First-principles data

[DFT (PBE)] corundum-type Ti₂O₃: bulk modulus = 212 GPa [expt.: bulk modulus = 207.6 GPa (adiabatic)]
[MACE-MPA-0 (machine-learned potential)] MoRhAl2 in P4/mmm: bulk modulus = 155 GPa
[PET-MAD-S 1.6 (machine-learned potential)] ScGaAlN3 in I4mm: bulk modulus = 224 GPa
[r2SCAN meta-GGA] Na₂Sr₂Ti₄VSi₂O₂₀P in C2, #5: bulk modulus = 105 GPa
[DFT (PBE)] Ti₃NbAl₂ intermetallic in P3̄m1, #164: bulk modulus = 124 GPa
[r2SCAN meta-GGA] Li2Si2O5 in Aem2: bulk modulus = 72 GPa
[PET-OMat-S (machine-learned potential)] chalcopyrite BeGeAs₂: bulk modulus = 67 GPa
[AM05] α-CsCl in Pm3̄m, #221: bulk modulus = 17 GPa [expt.: bulk modulus = 18 GPa (CsCl structure, 298 K, adiabatic)]
[PET-OMAD-S (machine-learned potential)] MgCdTe2 in Cm: bulk modulus = 37 GPa
[PET-OMat-S (machine-learned potential)] vanadium tantalum nitride VTaN₂ in Imm2, #44: bulk modulus = 335 GPa
[r2SCAN meta-GGA] ScAgP₂S₆ in P3̄1c, #163: bulk modulus = 21 GPa
[PET-OMAD-S (machine-learned potential)] scandium gallium nitride ScGaN₂ in Cm, #8: bulk modulus = 152 GPa
[DFT (PBE)] titanium vanadium antimonide TiVSb in P3̄m1, #164: bulk modulus = 114 GPa
[r²SCAN+rVV10] SnCaO₂F₂ in P2₁/c, #14: bulk modulus = 118 GPa
[r2SCAN meta-GGA] NaBiB₂O₆ in R3̄, #148: bulk modulus = 67 GPa
[DFT (PBE)] TmNiBe₂ intermetallic in Cmcm, #63: bulk modulus = 91 GPa
[r²SCAN+U] vanadium oxide VO₂ in Pca2₁, #29: bulk modulus = 234 GPa [expt.: VO2 (monoclinic M1, P21/c): bulk modulus = 194 GPa (single crystal, 300 K, single-crystal XRD equation of state)]
[r²SCAN+rVV10] MgVO3 in Cmcm: bulk modulus = 122 GPa
[PET-OMAD-S (machine-learned potential)] delafossite CuLaO₂: bulk modulus = 115 GPa [expt.: bulk modulus = 154 GPa (delafossite, rhombohedral, powder, high-pressure XRD)]
[DFT (PBEsol)] molybdenum tantalum tungsten nitride Mo₂TaWN₂ in P4mm, #99: bulk modulus = 338 GPa
[DFT (PBEsol)] cadmium telluride CdTe: bulk modulus = 42 GPa [expt.: bulk modulus = 42.4 GPa]
[PET-OMAD-S (machine-learned potential)] calcium rhodium silicide CaRh₂Si₂ in I4/mmm, #139: bulk modulus = 125 GPa
[DFT (PBEsol)] zinc blende ZnO, -1% strain applied along the [001] axis: bulk modulus = 148 GPa [expt.: unstrained ZnO (wurtzite, P63mc): bulk modulus = 139.4 GPa]
[DFT (PBEsol)] scandium tantalum oxide ScTaO₄ in I4̄m2, #119: bulk modulus = 177 GPa